Computed values

FeVO₄ in I4̄ by r2SCAN+U => highest spin moment in any atom-centred sphere 3.78 μB [measured: FeVO4 (P-1): ordered moment 4.51 μB (for Fe, the largest of three sites, along the ellipse's major axis, at 2 K, by neutron diffraction)]
NiCrSbO₆ in P4₂nm by r2SCAN+U => highest spin moment in any atom-centred sphere 1.59 μB, altermagnetic stabilisation energy, min E_other − min EAM -19 meV per magnetic atom
Cs₂Np₂O₇ in Pbam by r2SCAN+U => highest spin moment in any atom-centred sphere 0.93 μB, altermagnetic stabilisation energy, min E_other − min EAM -15 meV per magnetic atom
AgCuMgF₆ in C2/c by r2SCAN+U => highest spin moment in any atom-centred sphere 0.82 μB, altermagnetic stabilisation energy, min E_other − min EAM -8.6 meV per magnetic atom
CaV₂(PO₄)₃ in C2 by r2SCAN+U => highest spin moment in any atom-centred sphere 1.51 μB, altermagnetic stabilisation energy, min E_other − min EAM -1.9 meV per magnetic atom
RbCoMnCl6 in P1 by r2SCAN+U+rVV10 => highest spin moment in any atom-centred sphere 3.80 μB
RbWCl6 in C2/c by r2SCAN+U+rVV10 => highest spin moment in any atom-centred sphere 0.64 μB, average spin splitting in the highest 1 eV of occupied states 0.051 eV, average spin splitting in the lowest 1 eV of unoccupied states 0.038 eV, altermagnetic stabilisation energy, min E_other − min EAM -0.1 meV per magnetic atom
NaLi₂NpS₄ in I4̄m2 by r2SCAN => highest spin moment in any atom-centred sphere 2.30 μB
EuCu₂Sn₂ in C2/m by r2SCAN => highest spin moment in any atom-centred sphere 6.80 μB
MgTi2CoIr2Al2 in P-4m2 by r2SCAN => highest spin moment in any atom-centred sphere 1.55 μB
Sc₃CrMn₈ in P1 by r2SCAN => highest spin moment in any atom-centred sphere 3.62 μB
Y2Fe3 in Cmce by r2SCAN => highest spin moment in any atom-centred sphere 2.55 μB, altermagnetic stabilisation energy, min E_other − min EAM -114 meV per magnetic atom
CuOsF₇ in Imma by r2SCAN+U => highest spin moment in any atom-centred sphere 1.37 μB, average spin splitting in the highest 1 eV of occupied states 0.022 eV, average spin splitting in the lowest 1 eV of unoccupied states 0.035 eV, altermagnetic stabilisation energy, min E_other − min EAM 0.5 meV per magnetic atom
Ba2MnSi2O7 in P42/mnm by r2SCAN+U => highest spin moment in any atom-centred sphere 4.09 μB, altermagnetic stabilisation energy, min E_other − min EAM -0.7 meV per magnetic atom [measured: Ba2MnSi2O7 (P-421m): ordered moment 4.1 μB (powder, for Mn, neutron diffraction at 0.53 TN)]
NiSnF₄ in P1̄ by r2SCAN+U => highest spin moment in any atom-centred sphere 1.75 μB
BaCr₂Nb₂O₁₁ in C2 by r2SCAN+U => highest spin moment in any atom-centred sphere 0.72 μB, altermagnetic stabilisation energy, min E_other − min EAM -3.4 meV per magnetic atom